Calculations on C10H7NO2 [P-1] with r2SCAN+rVV10 yield a V/N of 9.5 Å^3/atom. As measured, it has a volume of 10.24 Å³/atom (193 K, diffraction).